PdNiGe (P4/nmm) by r²SCAN → unit-cell parameter a 3.610 Å, c 6.214 Å, calculated density 9.752 g/cm³, average nearest-neighbour interatomic distance 2.391 Å, minimum first-shell coordination distance d_min of Pd 2.459 Å, largest Pd–ligand distance in the first coordination shell 3.088 Å; vs experimental value: a = 3.595, c = 6.272 Å (PbFCl type, X-ray diffraction), density = 9.74 g/cm³ (PbFCl type, X-ray density, X-ray diffraction)
Ba5Sb2OSe (P4/mmm) by r2SCAN with spin–orbit coupling (remark: The undoped crystal's own electrons and holes change the coefficient by 10 μV/K or more up to 10¹⁸ per cm³ at 900 K, and the second set's often at heavier doping and lower temperature too. Those values hang on the gap, and on giving electrons and holes the same relaxation time. r2SCAN usually makes a gap too narrow) → undoped electrical conductivity over relaxation time along the a axis at 600 K 0.0041 ×10¹⁸ per Ω m s, undoped electrical conductivity over relaxation time along the a axis at 900 K 0.072 ×10¹⁸ per Ω m s, c-axis electrical conductivity per relaxation time σ/τ of the undoped material at 600 K 0.00056 ×10¹⁸ per Ω m s, c-axis electrical conductivity per relaxation time σ/τ of the undoped material at 900 K 0.011 ×10¹⁸ per Ω m s
YTiO₃F (C2/m), electrons as charge carriers by HSE06 with spin–orbit coupling (remark: The electrons are so heavy that they may hop rather than move in bands, which the calculation assumes) → Seebeck coefficient α for a doping density of 1e+18/cm³ at 600 K -775 μV/K, Seebeck coefficient α for a doping density of 1e+19/cm³ at 600 K -577 μV/K, Seebeck coefficient α for a doping density of 1e+20/cm³ at 600 K -378 μV/K, Seebeck coefficient α for a doping density of 1e+21/cm³ at 600 K -173 μV/K
MgIn₂Ga₆ (P6/mmm) by r²SCAN → electric field gradient V_zz at Mg 0.23 ×10²¹ V/m², Mg-site field-gradient asymmetry parameter 0.00, absolute value of the nuclear quadrupole coupling constant of magnesium 1.13 MHz, frequency of the uppermost Mg NQR line 0.338 MHz, electric field gradient V_zz at In 1.44 ×10²¹ V/m², In-site field-gradient asymmetry parameter 0.00
Ca2Cu5Zn12 (R-3m) by r²SCAN → unscreened Drude plasma energy 4.74 eV, minimum unscreened plasma energy over polarizations 4.68 eV, lowest plasmon excitation energy 12.16 eV, localised surface plasmon Q factor (−ε_1/ε_2) for 633 nm light 1.6, solar absorptance α_s (opaque) 23 %, T_vis of a 10 nm film 32 %
Tc in W at 400 K by r²SCAN → ΔG_seg (bulk → GB) -0.712 eV, segregation energy at the most favourable site -0.903 eV, volume change per solute atom -1.473 Å3
SrAgAu₂Ge (Imm2) by r²SCAN → DOS at the Fermi level (SOC included) 0.40 per eV per atom
bismuth niobate(1 1 0) (Cmc2₁), t_film = 11.3 Å by LDA → theoretical minimum vertical band gap 2.670 eV; vs experimental value: bulk BiNbO4 (P-1): band gap = 3.36 eV (powder, diffuse reflectance)
Pd4AuZn3 (P4/mmm) by r²SCAN → Pd–Zn nearest-neighbor distance 2.61 Å, Pd–Au nearest-neighbor distance 2.77 Å
NbNi₂Te₂Se (P2₁/m) by r2SCAN+rVV10 → 3d orbital population per Ni atom (occupied states) 8.9, mean energy of the filled nickel 3d states measured from the Fermi level -1.86 eV, 4d orbital population per Nb atom (occupied states) 4.3, mean energy of the filled niobium 4d states measured from the Fermi level -2.85 eV, 5s orbital population per Te atom (occupied states) 1.8, mean energy of the filled tellurium 5s states measured from the Fermi level -11.61 eV
Sc₂Pd₄GaSn (R3̄m) by r²SCAN → unscreened Drude plasma energy 4.57 eV, minimum unscreened plasma energy over polarizations 4.42 eV, lowest plasmon excitation energy 13.17 eV, localised surface plasmon Q factor (−ε_1/ε_2) for 633 nm light 0.65, solar absorptance α_s (opaque) 43 %, T_vis of a 10 nm film 50 %
K₂LiBO₃ (C2), holes in the valence band by HSE06 with spin–orbit coupling (remark: The holes are so heavy that they may hop rather than move in bands, which the calculation assumes) → Seebeck coefficient α for a doping density of 1e+18/cm³ at 600 K 821 μV/K, Seebeck coefficient α for a doping density of 1e+19/cm³ at 600 K 622 μV/K, Seebeck coefficient α for a doping density of 1e+20/cm³ at 600 K 424 μV/K, Seebeck coefficient α for a doping density of 1e+21/cm³ at 600 K 222 μV/K
BaZrO₃(100) covered by NaF(100) by r2SCAN+rVV10 with HSE06 band edges → ΔE_v (NaF relative to BaZrO₃) -2.84 eV, ΔE_c (NaF relative to BaZrO₃) 1.32 eV
Tm2AlS (Cmcm) by HSE06 (remark: 4f levels left out) → theoretical electronic band gap 0.00 eV
Pd₁₃Ni₂ (P1̄) by MACE-MPA-0 (machine-learned potential) (remark: without LO-TO splitting) → top zone-centre optical mode 202 1/cm
MgMn₃Fe₃P₄ (P6̄m2) by r²SCAN → magnetic moment per atom 0.00 μB/atom